HSE06+BSE run on BaZrAs2O8 [P-3m1] finished: E_b^exc of the direct-exciton ground state = 0.813 eV, lowest dipole-allowed exciton energy = 4.935 eV, RI at 589 nm (incl. excitons) = 1.876
HSE06+BSE run on tetragonal MgH2, at p = 3 GPa finished: E_b^exc of the direct-exciton ground state = 0.518 eV, lowest dipole-allowed exciton energy = 5.578 eV, RI at 589 nm (incl. excitons) = 2.207 [observed: MgH2 (alpha, rutile type, P42/mnm) at ambient pressure: refractive index = 1.95 (at 589.3 nm, in the basal plane, optical measurement)]
HSE06+BSE run on ramsdellite TiO2 [Pnma] finished: E_b^exc of the direct-exciton ground state = 0.541 eV, lowest dipole-allowed exciton energy = 3.709 eV, RI at 589 nm (incl. excitons) = 2.488 [observed: TiO2 (phase not stated): refractive index = 2.7 (in the visible); TiO2 (rutile, P42/mnm): exciton binding energy = 4 meV]
HSE06+BSE run on ScCdAlO4 [R3m], lattice parameters set to ScZnAlO4 values finished: E_b^exc of the direct-exciton ground state = 0.701 eV, lowest dipole-allowed exciton energy = 3.506 eV, RI at 589 nm (incl. excitons) = 2.034
HSE06+BSE run on BaAgPO4 [P-42c] finished: E_b^exc of the direct-exciton ground state = 1.367 eV, lowest dipole-allowed exciton energy = 2.793 eV, reflectance at 589 nm = 6.685 %, n(589 nm) = 1.697
HSE06+BSE run on BeSe [P-3m1] finished: E_b^exc of the direct-exciton ground state = 0.479 eV, RI at 589 nm (incl. excitons) = 2.499
G0W0+BSE run on ordered Al0.75Ga0.25O [P1] finished: E_b^exc of the direct-exciton ground state = 0.874 eV, lowest dipole-allowed exciton energy = 3.890 eV, RI at 589 nm (incl. excitons) = 2.065
HSE06+BSE run on Rb3WO3F3 [R3] finished: E_b^exc of the direct-exciton ground state = 3.289 eV, lowest dipole-allowed exciton energy = 4.325 eV, RI at 589 nm (incl. excitons) = 1.674
G0W0+BSE run on Ca2BiSbO6 [R-3] finished: E_b^exc of the direct-exciton ground state = 0.508 eV, lowest dipole-allowed exciton energy = 3.763 eV, RI at 589 nm (incl. excitons) = 2.250
HSE06+BSE run on SiO2 [R32], at p = 20 GPa finished: E_b^exc of the direct-exciton ground state = 1.035 eV, RI at 589 nm (incl. excitons) = 1.602 [observed: SiO2 (tridymite) at ambient pressure: refractive index = 1.47 (at 589 nm); SiO2 (α-quartz, P3121) at ambient pressure: exciton binding energy = 0.6 eV (single crystal, approximate, absorption edge minus first exciton peak)]
HSE06+BSE run on GeS2 [I-42d] finished: E_b^exc of the direct-exciton ground state = 0.587 eV, lowest dipole-allowed exciton energy = 3.329 eV, RI at 589 nm (incl. excitons) = 2.561 [observed: GeS2 (amorphous): refractive index = 2.2 (at 589 nm)]
G0W0+BSE run on BiN2F5 [Immm], +2.4% shear, axes [010] and [100] finished: E_b^exc of the direct-exciton ground state = 3.547 eV, lowest dipole-allowed exciton energy = 4.183 eV, RI at 589 nm (incl. excitons) = 1.458